Calculated properties

Cu₄Ni₃Mo (P4̄m2) / DFT (PBEsol) / V/N: 11.5 A^3/atom
CuAu-I AlInAs₂ / r²SCAN+rVV10 / V/N: 25.2 A^3/atom
FeCoLa₂O₆ (Fm3̄m) / r²SCAN+U / V/N: 11.4 A^3/atom
Pd₂ZrMg (Fm3̄m) / BEEF-vdW / V/N: 17.9 A^3/atom
germanium diphosphide (Pa3̄), P = 4 GPa / MACE-MPA-0 (machine-learned potential) / V/N: 17.2 A^3/atom
PbCaGe₂O₆ (Fm3̄m) / hybrid DFT (HSE06) / V/N: 10.9 A^3/atom
SnCuCsS₃ (P4̄m2) / r²SCAN+rVV10 / V/N: 25.6 A^3/atom
Sn₃Se₄Te₂ (P3m1), P = 1 GPa / DFT (LDA) (remark: doubtful: it relaxed to a cell whose proportions differ from the given one's by over 8%) / V/N: 25.2 A^3/atom
HfCl3Br (Pmn21) / r²SCAN+D3(BJ) / V/N: 33.2 A^3/atom
Ca4AsSbO (I4mm), +0.8% biaxial strain in the (100) plane / r²SCAN+D3(BJ) / V/N: 24.1 A^3/atom
Zr₂N₂Se (P6₃/mmc), (0001) biaxial strain, ε = -1% / HISS / V/N: 14.9 A^3/atom
NiPd3Zn (C2/c) / DFT (r2SCAN) / V/N: 13.8 A^3/atom
NiCrW (Imma) / DFT (PBEsol) / V/N: 12.2 A^3/atom
akimotoite (magnesium metasilicate) (R3̄), (112̄0) biaxial strain, ε = -3% / rigid-ion Morse (force field) / V/N: 8.9 A^3/atom; vs measured: unstrained MgSiO3 (R-3): volume = 8.75 Å³/atom (diffraction)
delafossite CuInO2 (R-3m) / SOGGA / V/N: 13.6 A^3/atom; vs measured: volume = 13.60 Å³/atom (diffraction)
La3Pt3Si7 (Amm2) / DFT (r2SCAN) / V/N: 19.1 A^3/atom
NaLaMgH6 (P3) / DFT (r2SCAN) / V/N: 11.1 A^3/atom
Th₅NiSe₄ (I4/m) / r²SCAN+rVV10 / V/N: 25.9 A^3/atom
Pt₂Se₃S (P3̄m1) / r²SCAN+rVV10 / V/N: 20.6 A^3/atom
Sc6In2C (Fm-3m) / DFT (r2SCAN) / V/N: 20.8 A^3/atom
MoScO₂ (C2/c) / r²SCAN+U / V/N: 14.0 A^3/atom
Rh₄HfSc₃ (R3̄m) / DFT (r2SCAN) / V/N: 16.8 A^3/atom
Sr₂HFCl₂ (P4̄m2) / DFT (r2SCAN) / V/N: 19.7 A^3/atom
Pd2CoIn (P4/mmm) / DFT (PBEsol) / V/N: 14.8 A^3/atom